PBEsol run on monoclinic ordered In0.5Ga1.5NAs (Cm), pressurized to 3 GPa finished: volume = 17.0 Å^3/atom
PBEsol run on SrHfP2 (R-3m) finished: volume = 21.9 Å^3/atom
PET-OMAD-S+D3(BJ) (machine-learned potential) run on tetragonal LaSeO (I4/mmm) finished: volume = 20.9 Å^3/atom
r2SCAN run on LaMg7Zn5 (Imm2) finished: volume = 19.5 Å^3/atom
PBEsol run on trigonal antimony(III) iodide finished: volume = 41.1 Å^3/atom [measured: volume = 42.20 Å³/atom (diffraction)]
HSE06+D3 run on rhombohedral Lu2Mg2NiCuBi4 (R3m) finished: volume = 23.1 Å^3/atom
rMS-RPBEl run on triclinic IrSnTe4 (P-1) finished: volume = 28.1 Å^3/atom
r2SCAN run on LaNiSb (P63/mmc) finished: volume = 23.8 Å^3/atom
r2SCAN run on monoclinic potassium neodymium double tungstate (C2/m) finished: volume = 14.0 Å^3/atom [measured: volume = 13.91 Å³/atom (diffraction)]
r2SCAN run on monoclinic Rb2BaThO4 (P2/m) finished: volume = 20.8 Å^3/atom
r2SCAN+rVV10 run on vacancy-ordered double perovskite Rb2TeCl6 (Fm-3m) finished: volume = 29.0 Å^3/atom [measured: volume = 29.77 Å³/atom (diffraction)]
r2SCAN run on trigonal LiSrRhF6 (P312) finished: volume = 13.8 Å^3/atom
optPBE-vdW run on tetragonal Ir5Ni (P4/mmm) finished: volume = 14.1 Å^3/atom
HSE06 run on half-Heusler CoNbSb (F-43m) finished: volume = 17.1 Å^3/atom
r2SCAN run on Nb4InGaB2 (P-6m2) finished: volume = 15.8 Å^3/atom
r2SCAN run on tetragonal MnCoIr2 (I-4m2) finished: volume = 13.2 Å^3/atom